Simulation summary

compound, space group, case, measured, theory, average volume per atom [Å³ per atom]
AgCuCdSnSeS3, P1, -, -, LDA, 22.4
Sn₃GeSe₄, "P2₁, monoclinic", NSP calculation, -, r²SCAN+rVV10, 26.4
MgHg3O4, P-43m, -, -, HSE06, 16.0
CdPa4O10, I4/m, -, -, r2SCAN, 13.3
Y₀.₅Pr₀.₅VO₃, "Pnma, orthorhombic", disordered solid solution, -, r²SCAN+U, 11.7
Ba3SrCa4, I4/mmm, -, -, r2SCAN, 53.2
Hg₃Zn₂Te₅, "I4̄m2, tetragonal", -, -, LDA, 31.2
L12 TiIr₃, -, -, volume = 14.36 Å³/atom (diffraction), r2SCAN, 14.3
NaFe₃Cl₉, "Cc, monoclinic", -, -, r²SCAN+U+rVV10, 27.8
Ti2AuGa, Cmmm, -, -, r2SCAN, 16.3
nickel(II) stannate, "R3̄, rhombohedral", -, -, HSE06, 11.1
Pb₂CdS₃, "I4/mmm, tetragonal", -, -, HSE06, 25.0
Pd₆Ge₂P, "P6̄2m, hexagonal", -, -, r2SCAN, 14.7
Ti₇Cr₆, "C2/m, monoclinic", -, -, r2SCAN, 15.2
Na2Co(PO4)F, P63/m, -, "Na2Co(PO4)F (Pbcn): volume = 11.75 Å³/atom (298 K, diffraction)", r²SCAN+U, 11.6
Hg₃CdTe₄, "P4̄3m, cubic", -, -, r²SCAN+rVV10, 34.7
K₇RbPd₄S₄Se₄, "P1, triclinic", -, -, r2SCAN, 26.0
Ba₂SrCu₃As₃, "R32, rhombohedral", "ordering with R32 symmetry, 42% of pairs unlike", -, r²SCAN+SOC, 24.2
FeV₆Sb₃O₂₄, "R3, rhombohedral", -, -, r²SCAN+U, 15.7
C24H28N2O4, C2/c, -, "volume = 9.47 Å³/atom (173 K, diffraction)", PET-OMAD-S+D3(BJ) (machine-learned potential), 8.7
InAsF₆, "R3̄, rhombohedral", -, -, r2SCAN, 15.1
RuPdP, F-43m, -, -, r2SCAN, 14.3
Ba₅PdI₄, "C2/m, monoclinic", -, -, r²SCAN+rVV10, 41.7
Cs₂SrGeO₄, "I4̄, tetragonal", -, -, r2SCAN, 21.6
FrMo₂O₆, "Fd3̄m, cubic", -, -, r²SCAN+U, 15.3
orthorhombic CaVO₃, "Pnma, orthorhombic", -, -, r²SCAN+U, 10.8
Sr4As, Pm-3m, -, -, HSE06, 47.7
ScZr₂N, "Cmmm, orthorhombic", -, -, r2SCAN, 18.3
chalcopyrite magnesium silicon diphosphide, -, -2% axial strain in the [110] direction, unstrained MgSiP2 (I-42d): volume = 20.65 Å³/atom (diffraction), PBEsol, 20.6
TlI-type silver monochloride, -, -, AgCl (Fm-3m): volume = 21.33 Å³/atom (diffraction), r2SCAN, 20.4
Sr₄AuIn₃, "P4/mmm, tetragonal", -, -, r2SCAN, 31.9
InGaN₂, "R3m, rhombohedral", -, -, PBEsol, 13.4